Calculations on ε-MoO$_{3}$ with r2SCAN+rVV10 yield a 50 K vibrational entropy of 4.4 J/(mol K), a 100 K vibrational entropy of 18.0 J/(mol K), a 200 K vibrational entropy of 48.4 J/(mol K), a 298 K vibrational entropy of 74.4 J/(mol K), a 600 K vibrational entropy of 131.6 J/(mol K) and a 1000 K vibrational entropy of 178.8 J/(mol K). Measurements on MoO3 (Pnma) find a standard entropy of 77.72 J/(mol K) (298.15 K, evaluated compilation). Calculations on Y4CTe [C2/c] with DFT-r2SCAN yield an energy above hull (E$_{hull}$) of 98 meV/atom, a cohesive energy of 5.05 eV atom⁻¹, a D(E$_{F}$) of 0.65 per eV per atom, a bare electronic specific heat coefficient γ of 9.24 mJ/(mol K²), a density of 5.15 g/cm³ and a DFT+SOC formation energy of -0.653 eV atom⁻¹. With DFT-r2SCAN, we obtain for LaIrZn$_{2}$ [Cmcm, orthorhombic] an energy above hull (E$_{hull}$) of 18 meV/atom, a cohesive energy of 4.05 eV atom⁻¹, a D(E$_{F}$) of 0.52 per eV per atom, a bare electronic specific heat coefficient γ of 4.92 mJ/(mol K²), a density of 9.68 g/cm³ and a DFT+SOC formation energy of -0.540 eV atom⁻¹. With PBEsol+DMFT at 600 K, we obtain for Cu$_{6}$InO$_{8}$ [Fm-3m, cubic] a magnetic-ion character at the poorer band edge in DMFT, set to 0 if gapless or if a wide band determines the gap of 0.00 % and an electronic heat capacity coefficient by DMFT of 129.8 mJ/(mol K²). With DFT-r2SCAN, we obtain for Y$_{5}$Ga$_{4}$ [C2/m, monoclinic] an energy above hull (E$_{hull}$) of 29 meV/atom, a cohesive energy of 4.22 eV atom⁻¹, a D(E$_{F}$) of 0.48 per eV per atom, a bare electronic specific heat coefficient γ of 10.17 mJ/(mol K²) and a density of 5.38 g/cm³. With DFT-r2SCAN, we obtain for Ti$_{2}$GeSi$_{3}$ [Pmmn, orthorhombic] an average atomic volume at 300 K of 14.82 Å^3/atom, a density ρ at T = 300 K of 4.72 g/cm³, a static-lattice bulk modulus of 124 GPa, a K(T = 0 K) of 121 GPa, a K(T = 300 K) of 119 GPa and a C$_{p}$(300 K) of 133.2 J/(mol K). Calculations on Zn$_{3}$BeSi$_{2}$O$_{8}$ [C2, monoclinic] with first-order quasi-harmonic phonons in HSE06 (with r2SCAN's k-mesh correction) yield a B$_{Reuss}$ at 300 K from HSE06 of 151.9 GPa, an average linear CTE (300–1000 K, HSE06) of 5.4 10⁻⁶/K, a mean linear thermal expansivity α$_{V}$/3 at 300 K from HSE06 of 3.7 10⁻⁶/K, an average Grüneisen parameter at 300 K (HSE06) of 0.64, a heat capacity at constant pressure at 300 K by HSE06 of 237 J/(mol K) and a (∂P/∂T)_V at 300 K (HSE06) of 1.68 MPa/K. With r2SCAN+rVV10, we obtain for SrLa$_{5}$P$_{6}$ [C2/m, monoclinic] an energy above hull (E$_{hull}$) of 59 meV/atom, a cohesive energy of 5.36 eV atom⁻¹, a D(E$_{F}$) of 0.62 per eV per atom, a bare electronic specific heat coefficient γ of 17.5 mJ/(mol K²) and a density of 4.80 g/cm³.